First-principles data

formula	space group	system	functional	result	expt.
O₇Ru₂Sr₃	I4/mmm	sheared by +3.6% between the [110] and [001] axes	PBEsol+DMFT	γ 59.63 mJ/(mol K²)	unstrained O7Ru2Sr3 (Ccce): Sommerfeld coefficient = 220 mJ/(mol K²) (by heat capacity)
AcCs₃Te₆Th₂	C2/m	-	r2SCAN+rVV10	energy above the convex hull 32 meV per atom; cohesive energy E_c 4.33 eV/atom; N(E_F) 0.58 per eV per atom; bare Sommerfeld coefficient 16.3 mJ/(mol K²); mass density 6.19 g/cm³; ΔH_f (incl. SOC) -1.502 eV/atom	-
YScRhNi	F-43m	-	PBEsol+DMFT	γ 6.292 mJ/(mol K²)	-
IrNi₅	P-62m	+1.5% (0001) biaxial strain	PBEsol+DMFT	γ 53.472 mJ/(mol K²)	-
MoO₆V₂	P4₂/mnm	-	PBEsol+DMFT	γ 27.297 mJ/(mol K²)	-
As₄GeSnZn₂	I-4	-	r²SCAN	vibrational entropy at 50 K 34.4 J/(mol K); vibrational entropy at 100 K 97.6 J/(mol K); vibrational entropy at 200 K 204.0 J/(mol K); vibrational entropy at 298 K 276.8 J/(mol K); vibrational entropy at 600 K 411.2 J/(mol K); vibrational entropy at 1000 K 512.0 J/(mol K)	-
CoSc	Pm-3m	-	PBEsol, harmonic	ratio of upper to lower edge frequency of the lowest phonon band gap (PBEsol, 1 if no gap) 1; zero-point vibrational energy calculated with PBEsol 36.3 meV per atom; vibrational entropy at 298 K (PBEsol) 57.2 J/(mol K)	-
cinnabar-type HgSe	-	-	PET-OMAD-S (machine-learned potential)	entropy at 298.15 K 100.26 J/(mol K)	HgSe (F-43m): standard entropy = 24.1 cal/(mol K) (298 K)
Ba₃BrGaS₄	Pnma	-	r2SCAN+rVV10	vibrational entropy at 50 K 53.1 J/(mol K); vibrational entropy at 100 K 139.5 J/(mol K); vibrational entropy at 200 K 263.7 J/(mol K); vibrational entropy at 298 K 345.6 J/(mol K); vibrational entropy at 600 K 497.7 J/(mol K); vibrational entropy at 1000 K 611.1 J/(mol K)	-
BeGa₂O₄	I-42d	-	r2SCAN, harmonic	upper edge divided by lower edge of the lowest-frequency gap in the r2SCAN phonon spectrum (set to 1 without a gap) 1.16; DFT-r2SCAN zero point energy 84.6 meV per atom; r2SCAN vibrational entropy at 298 K 103.6 J/(mol K)	-
Cr₂Pt₃Rh₃	Pmmm	-	r²SCAN	energy above the convex hull 10 meV per atom; cohesive energy E_c 5.31 eV/atom; N(E_F) 1.07 per eV per atom; bare Sommerfeld coefficient 20.16 mJ/(mol K²); mass density 14.58 g/cm³; ΔH_f (incl. SOC) -0.260 eV/atom	-
Ba8PdAu4	R-3m	-	r²SCAN	energy above the convex hull 21 meV per atom; cohesive energy E_c 3.21 eV/atom; N(E_F) 0.68 per eV per atom; bare Sommerfeld coefficient 20.8 mJ/(mol K²); mass density 5.68 g/cm³; ΔH_f (incl. SOC) -0.584 eV/atom	-